DFT results

Ti4TaMo3Al2 (P4mm) by DFT-r2SCAN → resistivity at 300 K 42.3 μΩ cm
rhombohedral perovskite LaCuO3, -2.4% uniaxial strain along [0001] by DFT-PBEsol → resistivity at 300 K 25.9 μΩ cm
Zr3GeO (#63) by DFT-r2SCAN → resistivity at 300 K 41.7 μΩ cm
Co2HfSi2 (#139), +1.5% biaxial strain in the (100) plane by DFT-PBEsol → resistivity at 300 K 13.0 μΩ cm
LaMgPdGe2 (#119) by DFT-r2SCAN → resistivity at 300 K 20.0 μΩ cm
HfNb3Ga2N2 (#156) by DFT-PBEsol → resistivity at 300 K 40.0 μΩ cm
AuCu3-type YIn3 (#221) by DFT-r2SCAN → resistivity at 300 K 13.0 μΩ cm [measured: resistivity 8 μΩ cm (single crystal, 295 K, four-wire resistance)]
LaRhIr (#74) by DFT-r2SCAN → resistivity at 300 K 38.0 μΩ cm
Zr4SiN2 (Cmcm) by DFT-r2SCAN → resistivity at 300 K 68.0 μΩ cm
Ag5Sn (#155), on the lattice of Pd5Sn by DFT-r2SCAN → resistivity at 300 K 6.0 μΩ cm
titanium nitride (#194), started as P63/mmc by DFT-PBEsol → resistivity at 300 K 17.4 μΩ cm [measured: TiN (Fm-3m): resistivity 21.7 μΩ cm (bulk)]
Ti6HfSiC4 (#187) by DFT-PBEsol → resistivity at 300 K 31.0 μΩ cm
Zr7Au (P4/mmm), on the lattice of Nb7Au by DFT-PBEsol → resistivity at 300 K 36.7 μΩ cm
Ti4C2SbTe (#187) by DFT-PBEsol → resistivity at 300 K 25.3 μΩ cm
ScAlGe (#63) by DFT-r2SCAN → resistivity at 300 K 21.0 μΩ cm
YPt4Au (F-43m) by PBEsol with spin–orbit coupling → resistivity at 300 K 49.0 μΩ cm